First-principles data

monoclinic HgGeSe (P2₁/m, #11); r2SCAN meta-GGA (remark: doubtful: it relaxed to a cell whose proportions differ from the given one's by over 8%); formation energy per atom -0.10 eV atom⁻¹
orthorhombic HfGe (Cmcm, #63); r2SCAN meta-GGA; formation energy per atom -0.67 eV atom⁻¹
hexagonal neptunium monophosphide (P6̄m2, #187); r2SCAN-L; formation energy per atom -1.02 eV atom⁻¹
LiSmSn2 (Cmcm); r2SCAN meta-GGA; formation energy per atom -0.60 eV atom⁻¹
tetragonal GdCuAl₃ (I4mm, #107); r2SCAN meta-GGA; formation energy per atom -0.48 eV atom⁻¹
VCr3Al2 (P4mm); r2SCAN meta-GGA; formation energy per atom -0.17 eV atom⁻¹
Sc6Ta3C8 (P-31m); r2SCAN meta-GGA; formation energy per atom -0.74 eV atom⁻¹
orthorhombic V(SO₄)F₃ (Pbcn, #60); r2SCAN+rVV10; formation energy per atom -2.04 eV atom⁻¹
orthorhombic Cs₂BeGeO₄ (Fddd, #70); r2SCAN meta-GGA; formation energy per atom -2.09 eV atom⁻¹
orthorhombic Na₃GaH₆ (Cmc2₁, #36); r2SCAN meta-GGA; formation energy per atom -0.16 eV atom⁻¹
Cr3Pd (Pm-3n); AM05 (remark: doubtful: it includes the strain energy of another functional's geometry); formation energy per atom 0.21 eV atom⁻¹
monoclinic Sn₃GeSi₂ (Cm, #8); DFT-LDA (remark: doubtful: it includes the strain energy of another functional's geometry); formation energy per atom 0.12 eV atom⁻¹
orthorhombic Cu₂Zn₄Al (Cmmm, #65); r2SCAN meta-GGA; formation energy per atom -0.06 eV atom⁻¹
tetragonal AgLiAl₂Se₄ (I4̄, #82); MACE-MPA-0 (machine-learned potential); formation energy per atom -0.86 eV atom⁻¹
hexagonal LiVI₃ (P6₃/mmc, #194); MACE-MPA-0 (machine-learned potential) (remark: not the ground state); formation energy per atom -0.63 eV atom⁻¹
rhombohedral GaGeSe (R3̄m, #166), 2D form, 1 ML; PET-OMat-S+D3(BJ) (machine-learned potential); formation energy per atom -0.32 eV atom⁻¹
cubic Fr₂LiTlBr₆ (Fm3̄m, #225); r2SCAN+rVV10; formation energy per atom -1.43 eV atom⁻¹
hexagonal CaFe₆Ge₆ (P6/mmm, #191); r2SCAN meta-GGA; formation energy per atom -0.15 eV atom⁻¹
trigonal Zr₂HfC₂N (P3̄m1, #164); AM05 (remark: doubtful: it includes the strain energy of another functional's geometry); formation energy per atom -1.28 eV atom⁻¹
orthorhombic RhSn₃ (Cmce, #64); r2SCAN meta-GGA; formation energy per atom -0.27 eV atom⁻¹
monoclinic Mg₂Fe₃O₈ (C2/m, #12); r2SCAN+U; formation energy per atom -1.78 eV atom⁻¹
tetragonal Cd₄BiTeSBr (I4̄m2, #119); r2SCAN+SOC; formation energy per atom -0.39 eV atom⁻¹
monoclinic SbTeSe₄ (P2/m, #10); r2SCAN+rVV10; formation energy per atom -0.09 eV atom⁻¹
tetragonal barium tritelluride (P4̄2₁m, #113); r2SCAN+rVV10; formation energy per atom -1.08 eV atom⁻¹
tetragonal Rh₂TaIn (I4/mmm, #139); r2SCAN meta-GGA; formation energy per atom -0.54 eV atom⁻¹
wüstite (iron(II) oxide); BLYP; formation energy per atom -0.97 eV atom⁻¹ [measured: formation enthalpy = -272 kJ/mol, or -1.41 eV/atom (powder, tabulated thermochemical value)]
AgCuInGaTe4 (I-4); HSEsol; formation energy per atom -0.39 eV atom⁻¹
Y3PdPtCd4 (Cm); r2SCAN meta-GGA; formation energy per atom -0.65 eV atom⁻¹
LiMnPO4 (Imma); r2SCAN+U; formation energy per atom -2.42 eV atom⁻¹
rhombohedral LaAu₄InAl₂ (R3̄m, #166); r2SCAN meta-GGA; formation energy per atom -0.56 eV atom⁻¹
orthorhombic BaAg (Cmcm, #63); r2SCAN meta-GGA; formation energy per atom -0.26 eV atom⁻¹
trigonal TaRe₃Be₈ (P3m1, #156); r2SCAN meta-GGA; formation energy per atom -0.43 eV atom⁻¹